| compound | space group | theory | volume per atom [Å³/atom] | observed |
|---|---|---|---|---|
| ZnAl₂Te₄ | I4̄, No. 82 | HSE06+D3 | 29.0 | - |
| Pt₉Ga₂Sb | P4/mmm, No. 123 | r2SCAN | 15.5 | - |
| Ba₃MgAg₂ | P4/mmm, No. 123 | r2SCAN | 36.5 | - |
| RhCu₅ | P2/m, No. 10 | r2SCAN | 11.9 | - |
| CaMgSi | Pnma, No. 62 | optB88-vdW | 22.6 | volume 22.93 Å³/atom (296 K, diffraction) |
| NaTmMgCl₆ | P3̄1c, No. 163 | r2SCAN+rVV10 | 24.6 | - |
| Mg₂CdHgSe₄ | I4̄2m, No. 121 | LDA | 26.8 | - |
| KSr2TaO5 | Immm | r2SCAN | 15.8 | - |
| Li₄Sr₃Sn₂N₆ | C2/m, No. 12 | SevenNet-0 (machine-learned potential) | 14.8 | - |
| CsRb2LaI6 | R3 | rev-vdW-DF2 | 54.5 | - |
| rocksalt TaC | Fm3̄m, No. 225 | rev-vdW-DF2 | 11.0 | volume 11.04 Å³/atom (diffraction) |
| Ni₆ZnIn | P6̄m2, No. 187 | r2SCAN | 11.9 | - |